| Compound | Symmetry | Case | Functional | Remark | Result | experiment |
|---|---|---|---|---|---|---|
| Li4PdP2S8 | P-1 | - | r2SCAN | - | m*_h (12° off [01−1]) 1.0 m_e; m*_h (13° off [011]) 1.9 m_e; m_h* (17° from a*) 3.2 m_e | - |
| PtO2N2 | R-3m | H at an interstitial site | HSE06 | - | transition level ε(+1/0) measured from the VBM 2.15 eV; transition level ε(+1/0) measured down from the CBM 1.20 eV; transition level ε(0/-1) measured from the VBM 2.52 eV; transition level ε(0/-1) measured down from the CBM 0.83 eV | - |
| FeNi5Zn4 | P4/mmm | - | r2SCAN | - | interband ε_2 at 3 eV 9.6; interband ε_2 at 5 eV 7.4 | - |
| BaSrCoF6 | P-31c | - | r2SCAN+U | has imaginary modes; without LO-TO splitting | top zone-centre optical mode 420 cm-1 | - |
| ZnAlON | Pmc2_1 | In substitutional on Zn | HSE06 | - | transition level ε(+1/0) measured from the VBM 3.40 eV; transition level ε(+1/0) measured down from the CBM 0.05 eV | - |
| CdI2-type nickel dioxide | - | O vacancy | r2SCAN+rVV10 with HSE06 band edges | - | unpaired-electron count n_unp at a net charge of +1 1; unpaired-electron count n_unp at a net charge of 0 0.00; unpaired-electron count n_unp at a net charge of -1 1 | - |
| La2YTe4 | Imma | - | HSE06 | - | calculated bandgap 0.0 eV | - |
| PbCrO(BO3) | Pnma | at 300 K | r2SCAN+U | - | frequency at 50% cumulative lattice thermal conductivity for 100 nm grains 58 cm-1; frequency at 90% cumulative lattice thermal conductivity for 100 nm grains 306 cm-1 | - |
| CaMgB2O5 | P21/c | - | HSE06 | - | net magnetization 0.0 μB per atom | - |
| KAlSiO4 | I-4 | ε_biax = -1.5% in the (001) plane, all other strains zero | optB88-vdW | - | calculated lowest direct band-gap energy E_dir 4.793 eV | - |
| Sr3Co2O5Br2 | Imm2 | - | derived from the RPA on the spins' coupling (on r2SCAN+U's orbitals) | - | RPA stabilisation of the most favourable antiparallel state with respect to the ferromagnet 330 meV per magnetic atom | - |
| InSe(0001) (P-6m2) covered by CdS(10-10) (P6_3mc) | - | - | r2SCAN+rVV10 | - | work of separation 0.319 J m-2; shortest nearest-neighbour distance across the interface 3.07 angstrom; interface dipole potential step ΔV 0.648 eV | - |
| Os5ZnGe4 | P4/mmm | - | r2SCAN | - | volume per atom 14 Å3/atom | - |
| Sc2Se2S | R-3m | - | rev-vdW-DF2 | - | calculated bandgap 0.9 eV | - |
| In4Te3Se | P2/c | - | r2SCAN+rVV10 | - | average net Bader charge per In atom 0.72 e; average net Bader charge per Te atom -0.66 e; average net Bader charge per Se atom -0.90 e | - |
| MnSn2O2Cl2 | C2/m | - | rVV10 | not the ground state | B_0 35 GPa | - |
| PbCu4(AsO4)3 | P-1 | - | r2SCAN | - | density of states at the Fermi energy including spin-orbit interaction 0.13 per eV per atom | - |
| SrNbO3 | R-3c | - | AM05 | - | N(E) within ~0.4 eV of E_F 0.248 states/eV per atom | - |
| Sr3IrN3 | P63/m | - | r2SCAN | metallic, and in good metals electrons carry most of the heat | bulk/shear modulus ratio 1.84; longitudinal sound velocity 4.57 km/s; transverse sound velocity 2.56 km/s; mean acoustic wave velocity 2.85 km/s; Debye temperature θ_D 316 K; minimal lattice thermal conductivity (k_min) 0.75 W m-1 K-1 | - |
| YNiIr2Si2 | Imma | - | r2SCAN | - | zz component of the Si electric-field-gradient tensor in its principal axis system -3.38 ×10²¹ V/m²; EFG asymmetry parameter η at the Si site 0.88 | - |
| CoNi | C2/m | - | r2SCAN | - | unscreened intraband plasma energy 6.91 eV; minimum unscreened plasma energy over polarizations 6.61 eV; localized surface plasmon resonance quality factor −ε_1/ε_2 at 633 nm 0.46; solar-weighted absorptance of an optically thick sample 29 %; luminous transmittance T_lum for a 10 nm thin film 15 %; width of the hyperbolic region 0.00 eV | - |
| Nb4Ni4SiGe3 | I4mm | uniaxially strained by +0.75% along [110] | PBEsol | - | N(E) within ~0.4 eV of E_F 0.719 states/eV per atom; strain energy per atom 0.468 meV/atom; applied uniaxial stress (σ > 0 for tension) 1.294 GPa | - |
| 15R-silicon carbide | - | uniaxially strained by -1.6% along [11-20] | HSE06 | - | calculated bandgap 2.7 eV | unstrained SiC (15R, R3m): band gap = 2.99 eV |
| Ca6SbSe4 | Cmcm | - | r2SCAN+rVV10 | - | average Bader volume per Ca atom 15.2 Å3; average Bader volume per Sb atom 55.8 Å3; average Bader volume per Se atom 38.5 Å3 | - |
| Ca5FeO6 | C2/m | for T = 600 K | r2SCAN+U | - | κ_lat (a axis) 3.3 W m-1 K-1; LTC along the b-axis 3.0 W m-1 K-1; lattice part of the thermal conductivity along c 3.4 W m-1 K-1 | - |
| Fe2RhPd | P4/mmm | - | r2SCAN | - | Fe-3d N(E_F) per eV per Fe atom 1.05; Rh-4d N(E_F) per eV per Rh atom 0.30; Pd-4d N(E_F) per eV per Pd atom 0.25 | - |
| alpha-(O2)AuF6 | - | - | r2SCAN+rVV10 | - | average net Bader charge per Au atom 2.23 e; average net Bader charge per O atom 0.32 e; average net Bader charge per F atom -0.48 e | - |
| La2ScCu3Ge4 | P-4m2 | - | r2SCAN | - | La-5d N(E_F) per eV per La atom 0.12; La-4f N(E_F) per eV per La atom 0.027; Sc-3d N(E_F) per eV per Sc atom 0.19; Cu-3d N(E_F) per eV per Cu atom 0.071; Ge-4s N(E_F) per eV per Ge atom 0.021; Ge-4p N(E_F) per eV per Ge atom 0.14 | - |
| Pa-3 CuS2(100) on I-42m Cu2ZnGeSe4(001) | - | - | r2SCAN+rVV10 | this method failed a lab check: work of separation | work of separation 0.64 J m-2 | - |
| ZnS | P3m1 | -1% biaxial strain in the (10-10) plane | HSE06 | without LO-TO splitting | top zone-centre optical mode 348 cm-1 | unstrained ZnS (F-43m): highest zone-centre phonon = 276.9 cm⁻¹ (inelastic neutron scattering at room temperature) |
| Ca2Pt3AlSi4 | P-4m2 | - | r2SCAN | - | average net Bader charge per Ca atom 1.41 e; average net Bader charge per Pt atom -1.97 e; average net Bader charge per Al atom 1.83 e; average net Bader charge per Si atom 0.31 e | - |
| Nb6O | C2/m | - | r2SCAN | - | E_f -0.6 eV/atom | - |